PbSe₂ (space group Pa3̄), +1.2% biaxial strain in the (111) plane by PBEsol => lowest optical-branch frequency at the BZ center (negative for an imaginary mode) 12.70 cm^-1
Sn₄CdSeTe₄ (space group R3m), on the lattice of Sn4GeSeTe4 by r²SCAN => lowest optical-branch frequency at the BZ center (negative for an imaginary mode) 20.60 cm^-1
CuPtAgAl (space group F4̄3m) by HSE06 => lowest optical-branch frequency at the BZ center (negative for an imaginary mode) 115.5 cm^-1
CaSc₂Cu₃ (space group P4/mmm) by r²SCAN => lowest optical-branch frequency at the BZ center (negative for an imaginary mode) 78.51 cm^-1
PtPd₂ (space group Cmcm), -4.5% uniaxial strain along [001] by PBEsol => lowest optical-branch frequency at the BZ center (negative for an imaginary mode) 91.94 cm^-1
MgSeO4 (space group I-4), -0.75% biaxial strain in the (001) plane by PBEsol => lowest optical-branch frequency at the BZ center (negative for an imaginary mode) 94.52 cm^-1, average ε∞ 2.208, polarization-averaged long-wavelength refractive index 1.486, Δn (ne − no) 0.009
ordered LiIn₀.₅Ga₀.₅Se₂ (space group I4̄), +1% uniaxial strain along [001] by PBEsol => lowest optical-branch frequency at the BZ center (negative for an imaginary mode) 61.41 cm^-1, average ε∞ 6.050, polarization-averaged long-wavelength refractive index 2.460, Δn (ne − no) 0.099
BaO₂ (space group Cmcm) by r²SCAN => lowest optical-branch frequency at the BZ center (negative for an imaginary mode) 92.46 cm^-1
K₂AgSb (space group Cmcm), -1.5% uniaxial strain along [100] by PBEsol => lowest optical-branch frequency at the BZ center (negative for an imaginary mode) 58.05 cm^-1
AgHg₂InS₄ (space group I4̄2m), +1% uniaxial strain along [001] by LDA => lowest optical-branch frequency at the BZ center (negative for an imaginary mode) 21.21 cm^-1
CaMg₂Bi₂ (space group P3̄m1), +0.75% biaxial strain in the (0001) plane by r²SCAN => lowest optical-branch frequency at the BZ center (negative for an imaginary mode) 58.09 cm^-1, κl,avg (300 K) 4.518 W/(m·K), 300 K lattice thermal conductivity (LTC) transverse to the c axis 4.606 W/(m·K), lattice thermal conductivity parallel to c (300 K) 4.343 W/(m·K), isotopically pure lattice thermal conductivity κ_pure at 300 K, averaged over x, y and z 4.544 W/(m·K); vs expt.: unstrained CaMg2Bi2 (P-3m1): thermal conductivity 2.91 W/(m K) (polycrystal, 295 K, less the electrons' part, measured total less Wiedemann-Franz electronic part); unstrained CaMg2Bi2 (P-3m1): thermal conductivity 2.9 W/(m K) (polycrystal, 302 K, less the electrons' part)
Li₂LuO₆I (space group R3̄), at 8 GPa by r²SCAN => lowest optical-branch frequency at the BZ center (negative for an imaginary mode) 139.4 cm^-1, average ε∞ 3.511, polarization-averaged long-wavelength refractive index 1.874, Δn (ne − no) 0.027
W₂Co₃Al (space group Cmmm) by PET-OMat-S (machine-learned potential) => lowest optical-branch frequency at the BZ center (negative for an imaginary mode) 39.94 cm^-1
MnPtBr6 (space group R-3) by HSE06 (remark: not the ground state) => lowest optical-branch frequency at the BZ center (negative for an imaginary mode) 64.70 cm^-1
Cs₂TlVSe₄ (space group I4̄2m), at 2 GPa by r²SCAN => lowest optical-branch frequency at the BZ center (negative for an imaginary mode) 33.17 cm^-1, average ε∞ 5.770, polarization-averaged long-wavelength refractive index 2.402
HfTiHg (space group P4/nmm), on the lattice of HfTiAg by HSE06 => lowest optical-branch frequency at the BZ center (negative for an imaginary mode) 73.40 cm^-1
MnCo₃Ga₄ (space group P4/mmm) by r²SCAN (remark: doubtful: the cells may be in different spin or electronic states, so their differences needn't come from the stated change) => lowest optical-branch frequency at the BZ center (negative for an imaginary mode) 85.96 cm^-1
InB₄N₄P (space group R3m) by r²SCAN => lowest optical-branch frequency at the BZ center (negative for an imaginary mode) 47.94 cm^-1
Ti₂MnIr₂CuGa₂ (space group P4̄m2) by PBEsol => lowest optical-branch frequency at the BZ center (negative for an imaginary mode) 93.90 cm^-1
BeCd3S4 (space group I-42m), on the lattice of BeCd3Se4 by PBEsol => lowest optical-branch frequency at the BZ center (negative for an imaginary mode) 65.93 cm^-1
V4GeSn3 (space group Amm2) by r²SCAN => lowest optical-branch frequency at the BZ center (negative for an imaginary mode) -89.87 cm^-1
ordered Ba₀.₂₅Ca₀.₇₅MgSbH (space group I4mm) by PET-OMAD-S (machine-learned potential) => lowest optical-branch frequency at the BZ center (negative for an imaginary mode) 67.08 cm^-1
ordered Mg₀.₂₅Hg₀.₇₅S₀.₂₅Se₀.₅Te₀.₂₅ (space group Cm), -1.2% biaxial strain in the (100) plane by SevenNet-l3i5+D3(BJ) (machine-learned potential) => lowest optical-branch frequency at the BZ center (negative for an imaginary mode) 11.62 cm^-1
MgTe (space group R3̄m), -2% uniaxial strain along [11-20] by PET-OMat-S+D3(BJ) (machine-learned potential) => lowest optical-branch frequency at the BZ center (negative for an imaginary mode) 61.80 cm^-1